When NbW3VC5 (space group P3m1) is calculated with r2SCAN, the V/N is 10.4 Å³ per atom. We ran vdW-DF-cx on BaHN (space group Pnma) and found that its V/N is 17.0 Å³ per atom. We ran r2SCAN+U on Ba2TiTaO6 (space group Immm) and found that its V/N is 13.6 Å³ per atom. We ran r2SCAN+rVV10 on Sr2B2S5 (space group P1) and found that its V/N is 24.8 Å³ per atom. When Mn5Ga2Ge (space group I-4m2) is calculated with MACE-MPA-0 (machine-learned potential) (remark: not the ground state), the V/N is 13.1 Å³ per atom. When Au2AgZn (space group P4/mmm) (at 9 GPa) is calculated with PBEsol, the V/N is 15.2 Å³ per atom. In the lab, SiO2 (P3221) shows a volume of 12.54 Å³/atom (diffraction). When SiO2 (space group P42/nmc) is calculated with r2SCAN, the V/N is 10.8 Å³ per atom. We ran r2SCAN on Sc3Ir2 (space group I4/mcm) and found that its V/N is 18.6 Å³ per atom. We ran r2SCAN+rVV10 on K2ThBr2Cl4 (space group I4/mmm) and found that its V/N is 32.5 Å³ per atom. When Co3Ru3Ge2Si (space group P-62m) is calculated with HSE06 (remark: doubtful: it relaxed to a cell whose proportions differ from the given one's by over 8%), the V/N is 13.5 Å³ per atom. When ZrGeO4 (I41/a) is measured, the volume is 10.41 Å³/atom (diffraction). When ZrGeO4 (space group I41/amd) is calculated with r2SCAN, the V/N is 11.8 Å³ per atom. When GePo3O8 (space group Ia-3) is calculated with HSE06, the V/N is 13.0 Å³ per atom. We ran HSE06 on SbGa3N2As2 (space group P3m1) and found that its V/N is 17.0 Å³ per atom. We ran r2SCAN on LaRh2Al3 (space group P6/mmm) and found that its V/N is 18.1 Å³ per atom. When Au2Si (space group Cmc21) is calculated with HSE06, the V/N is 18.4 Å³ per atom. When Co3AlSi5 (space group C2/c) is calculated with r2SCAN, the V/N is 12.9 Å³ per atom.